At the r2SCAN+U level, β-MnO2 [P42/mnm] shows a n(Mn 3d) per atom summed over filled states of 4.7, an occupied Mn 3d band centre relative to the VBM of -4.42 eV, a n(O 2p) per atom summed over filled states of 4.9 and an occupied O 2p band centre relative to the VBM of -3.42 eV.
According to DFT (r2SCAN), orthorhombic NaYC2N4 [Pbcn] has a closest C–N contact distance of 1.21 angstrom, a closest Y–N contact distance of 2.32 angstrom and a closest Na–N contact distance of 2.51 angstrom.
According to DFT (r2SCAN), Ca3RhGa3Ge2 [P-62m] has a reflectivity for light of wavelength 450 nm of 49 %, a reflectivity for light of wavelength 550 nm of 54 %, a reflectivity for light of wavelength 633 nm of 49 % and a reflectivity for light of wavelength 650 nm of 48 %.
At the SevenNet-l3i5 (machine-learned potential) level, CrN2 [P-6m2] shows a polycrystalline shear modulus in the Voigt-Reuss-Hill approximation of 120.8 GPa, an E_VRH of 324.0 GPa, an elastic tensor component C11 of 406.1 GPa, an elastic tensor component C12 of 244.1 GPa, an elastic tensor component C13 of 199.0 GPa and an elastic tensor component C33 of 1231 GPa.
According to HSE06+SOC, B20 AlPt has a thermopower S (undoped, T = 300 K) of 17 μV/K, a thermopower S (undoped, T = 600 K) of 30 μV/K and a thermopower S (undoped, T = 900 K) of 38 μV/K.
According to r2SCAN+U shifted to the HSE06 gap, BiCrHfO6 [P42nm] has a computed onset energy in excess of the band gap Eg of 0.25 eV, a threshold energy for direct absorption of 10 per micrometer of 3.40 eV, a direct optical absorption coefficient α at λ = 589 nm of 0.00 per μm and an ideal solar cell efficiency for a 0.5 μm thick absorber with direct absorption only of 8.1 %.
At the SevenNet-0 (machine-learned potential) level, orthorhombic Cd4S3Te [Cmmm] shows a cell volume per atom of 22.8 Å³ per atom.
According to DFT (r2SCAN), Sc2Sn5 [Pmmn] has a real part of the dielectric function at 633 nm of -9.7 and an imaginary part of the dielectric function at 633 nm of 27.
According to r2SCAN+U, triclinic FrMn(HSO4)(SO4)·2H2O [P1] has a cell volume per atom of 12.8 Å³ per atom.
According to DFT (PBEsol), orthorhombic RuMn3Cr4 [Pmmm] has an E_form of 0.11 eV atom⁻¹.
According to r2SCAN+rVV10, rhombohedral CrGeOS [R3m] has a d(log moment)/d(log volume) of 0.55 and a modulus of hydrostatic compression of 46.9 GPa.
According to r2SCAN+rVV10, monoclinic YPb2TlCl8 [P2/m] has an energy above the hull (EAH) of 78 meV per atom, a cohesive energy (E_coh) of 3.73 eV atom⁻¹, a crystal density of 4.36 g/cm³ and an energy of formation including the spin-orbit interaction of -1.709 eV atom⁻¹.
At the hybrid DFT (HSE06) level, monoclinic Al4BeB2O10 [P21/c] shows a computed energy band gap of 8.44 eV.
According to r2SCAN+rVV10, tetragonal AcLiOI2 [P4/nmm] has an E(VB) − E(VB−1) of 0.00 eV.
At the r2SCAN+U level, CuSiO3·H2O [R-3] shows a magnetic moment of 0.00 μB per atom.
At the r2SCAN+SOC level, holes in ZrP2O6F2 [P-3m1] shows a maximum power factor divided by relaxation time at 300 K of 9.4 ×10¹⁰ W/(m K² s), a maximum power factor divided by relaxation time at 600 K of 17 ×10¹⁰ W/(m K² s) and a maximum power factor divided by relaxation time at 900 K of 21 ×10¹⁰ W/(m K² s).
At the DFT (r2SCAN) level, orthorhombic Ti3N2 [Cmcm] shows a crystal density of 5.07 g/cm³, a ΔE vs. competing phases of 54 meV per atom, a cohesive energy (E_coh) of 6.35 eV atom⁻¹ and a N(EF) of 0.65 per eV per atom.
At the hybrid DFT (HSE06) level, Rb2AgInCl6 double perovskite [Fm-3m] shows a computed Eg^dir of 2.33 eV and a computed Eg^SOC of 2.31 eV.
At the DFT (r2SCAN) level, S(O)-Cu(i) in monoclinic HfO2 (remark: the host may rearrange around S_O–Cu_i(+8); S_O–Cu_i(+8) may not be converged; the host may rearrange around S_O(+6); S_O(+6) may not be converged; a level of S_O–Cu_i may be missing) shows a binding energy (S(O)[+6] + Cu(i)[+2] ⇌ (S(O)–Cu(i))[+8], isolated defects minus complex) of -2.16 eV.
According to DFT (r2SCAN), In(Ga) in amorphous indium-gallium-zinc-oxygen (14.3 at.% In, 14.3 at.% Ga, 14.3 at.% Zn and 57.1 at.% O) (mean over sites, Fermi level at the valence band's top, against tetragonal In and α-Ga) (remark: the same calculation in HSE06 failed its lab check; a learned potential made the glass) has a formation energy in charge state +1 of 1.40 eV and a formation energy in charge state 0 of 1.24 eV.
At the DFT (r2SCAN) level, orthorhombic GeSnC [Ima2] (at 9 GPa) shows a cell volume per atom of 16.3 Å³ per atom.
According to DFT (r2SCAN), orthorhombic Fe4Mn2Ge2C [Fmmm] has a closest Fe–C contact distance of 1.93 angstrom, a closest Mn–C contact distance of 1.96 angstrom and a closest Mn–Ge contact distance of 2.59 angstrom.
According to r2SCAN+U, orthorhombic V3CaO7 [Pnma] has an E_form of -2.72 eV atom⁻¹.
According to Boltzmann equation in PBEsol, tetragonal BiLaSe [P4/nmm] (temperature: 300, grain: 20) (remark: without scattering by electrons; metallic, and in good metals electrons carry most of the heat; the lattice part leaves out scattering by electrons, so may be too high) has a mean κL at 300 K (BTE, PBEsol) of 4.74 W/(m·K), a lattice thermal conductivity along the least conductive direction at 300 K (BTE, PBEsol) of 1.81 W/(m·K), a ratio of highest to lowest directional lattice thermal conductivity at 300 K from the Boltzmann transport equation with PBEsol of 3.43 and an orientation-averaged lattice thermal conductivity κ_lat including grain-boundary scattering (d = 20 nm, T = 300 K, PBEsol-BTE) of 2.41 W/(m·K).
According to DFT (r2SCAN), tetragonal Pd3IrTi8 [P4/mmm] has an interband imaginary permittivity ε″ at 3 eV of 12 and an interband imaginary permittivity ε″ at 5 eV of 11.
According to DFT (PBEsol), monoclinic Sc4YLa3S12 [Pm] has a lowest ω_opt(Γ) (< 0 if imaginary) of 50.21 cm⁻¹, a ⟨ε∞⟩ of 8.468 and a n∞ (orientational average) of 2.910.
According to DFT (r2SCAN), hexagonal Mo15Se19 [P63/m] has a Mo 4d projected DOS at the Fermi level (states/eV per Mo atom) of 0.72 and a Se 4p projected DOS at the Fermi level (states/eV per Se atom) of 0.29.
According to DFT (r2SCAN), hexagonal SnAl3Ga2Ba5 [P-6m2] has a mean ε2 over 800–2500 nm (interband only, no Drude term) of 21.
At the r2SCAN shifted to the HSE06 gap level, tetragonal Cu2LuCeO2S2 [P4mm] shows a real part of the refractive index at 589 nm with the electric field perpendicular to c of 2.67 and a refractive index at 589 nm for light polarized along c of 2.52.
At the DFT (r2SCAN) level, orthorhombic Ag3La2 [Fdd2] shows a n(La 5d) per atom summed over filled states of 2.3, a barycentre of the filled part of the La 5d band referenced to the Fermi energy of -1.69 eV, a n(La 4f) per atom summed over filled states of 0.1, a barycentre of the filled part of the La 4f band referenced to the Fermi energy of -1.77 eV, a n(Ag 4d) per atom summed over filled states of 9.7 and a barycentre of the filled part of the Ag 4d band referenced to the Fermi energy of -5.10 eV.
Measurements on Ga2BaB2O7 (Cmcm) find a volume of 12.36 Å³/atom (diffraction). According to SevenNet-l3i5 (machine-learned potential), orthorhombic Ga2BaB2O7 [Cmcm] has a cell volume per atom of 12.9 Å³ per atom.
According to r2SCAN+rVV10, a-Hf-Zr-O-N (cation ratio Hf:Zr = 67:33, N/(N+O) = 0.14) (remark: a learned potential made the glass) has a vibrational specific heat (harmonic, T = 100 K) of 0.125 kJ/(kg K), a vibrational specific heat (harmonic, T = 150 K) of 0.189 kJ/(kg K), a vibrational specific heat (harmonic, T = 200 K) of 0.239 kJ/(kg K), a vibrational specific heat (harmonic, T = 250 K) of 0.276 kJ/(kg K), a vibrational specific heat (harmonic, T = 300 K) of 0.303 kJ/(kg K) and a vibrational specific heat (harmonic, T = 400 K) of 0.338 kJ/(kg K).